* germanium-arsenic-selenium glass (11 at.% Ge, 19 at.% As and 70 at.% Se): r²SCAN+rVV10 (remark: a learned potential made the glass) specific heat capacity in the harmonic approximation at 100 K 0.222 J/(g K), specific heat capacity in the harmonic approximation at 150 K 0.265 J/(g K), specific heat capacity in the harmonic approximation at 200 K 0.286 J/(g K), specific heat capacity in the harmonic approximation at 250 K 0.298 J/(g K), specific heat capacity in the harmonic approximation at 300 K 0.305 J/(g K), specific heat capacity in the harmonic approximation at 400 K 0.312 J/(g K)
* Na2MnGeF6 (R3): r²SCAN+U magnetic moment per atom 0.50 μB per atom
* Na2PdO2 (Immm): r2SCAN volume per atom 13.4 Å³/atom
* RhLaS (#187): HSE06 computed bandgap 0.00 eV
* Al<sub>4</sub>GdY (#216): PBEsol E<sub>form</sub> -0.55 eV/atom
* AuNiTa<sub>2</sub> (#99): r2SCAN E<sub>form</sub> -0.16 eV/atom
* niobium sesquioxide (Nb<sub>2</sub>O<sub>3</sub>) (#75): r2SCAN E<sub>form</sub> -2.51 eV/atom
* Heusler SnTiCo<sub>2</sub> (#225): revPBE+D3 Co spin magnetic moment m<sub>s</sub> 1.04 μB, Ti spin magnetic moment m<sub>s</sub> 0.01 μB [expt.: ordered moment = 1.03 μB (for Co, Moment per Co)]
* Ga<sub>3</sub>Rh<sub>2</sub>RuSc<sub>3</sub> (#189), neutral gallium-site vacancy, 27-atom host supercell: r2SCAN D(E) averaged from about 0.4 eV below to about 0.4 eV above E<sub>F</sub> 0.651 states/eV per atom
* AlGa<sub>5</sub>Sb<sub>6</sub> (#25): HSE06 computed largest energy gap near the Fermi level 0.997 eV, computed HOMO-LUMO energy gap ΔE<sub>HL</sub> 0.997 eV
* PuNpCs<sub>2</sub>Se<sub>4</sub> (#10): r²SCAN+rVV10 net magnetization 0.39 T
* Al<sub>2</sub>AsBi (#21), same cell size and shape as Al<sub>2</sub>AsSb: HSE06 computed bandgap 1.33 eV